DFT results

Task: estimate the PBE0 result for triclinic Ag2AlInSSe3 (P1).
Answer: theoretical smallest direct gap 2.404 eV and median energy of the optical transitions 6.863 eV

Q: What does HSE give for cubic C2N4Si (Pn-3m)?
A: The theoretical smallest direct gap is 5.586 eV.

Q: What does sX-LDA give for vacancy-ordered double perovskite Cl6Rb2Zr(111) surface (17.5 Å film)?
A: The theoretical smallest direct gap is 4.671 eV.

Q: What does HSE give for trigonal Ag2BaMgO8V2 (P-3) (+0.8% uniaxial strain along [0001])?
A: The theoretical smallest direct gap is 4.647 eV.

Q: What does HSE give for ScInPbCl6 (P312) (+1% uniaxial strain along [0001])?
A: The theoretical smallest direct gap is 4.456 eV.

Task: estimate the HSE result for wurtzite AlP (P63mc) (-1.6% biaxial strain in the (0001) plane).
Answer: theoretical smallest direct gap 3.541 eV
Experimentally, unstrained AlP (F-43m) has a smallest direct gap of 3.62 eV (experimental value from Madelung's handbook).

Task: estimate the HSE result for tetragonal OSr2Te (P4/nmm).
Answer: theoretical smallest direct gap 2.843 eV

Task: estimate the GW (G0W0@r2SCAN) result for Sc2In3BN6 (P3m1).
Answer: theoretical smallest direct gap 1.453 eV

Q: What does HSE give for triclinic AlSe2 (P1)?
A: The theoretical smallest direct gap is 2.138 eV, the shear modulus (Hill average) is 13.06 GPa, the Young's modulus (Hill average) is 31.47 GPa, the Poisson's ratio (Hill average) is 0.205, the longitudinal speed of sound in a polycrystal is 3.010 km/s and the transverse speed of sound in a polycrystal is 1.833 km/s.

Task: estimate the HSE result for tetragonal Ag2Cs3I (P4/mmm).
Answer: theoretical smallest direct gap 1.296 eV

Q: What does rev-vdW-DF2 give for C2F6Se (P21/m)?
A: The theoretical smallest direct gap is 2.685 eV.

Q: What does r²SCAN give for CdZn4S2Se3 (R3m) (+1.2% biaxial strain in the (0001) plane)?
A: The theoretical smallest direct gap is 1.776 eV.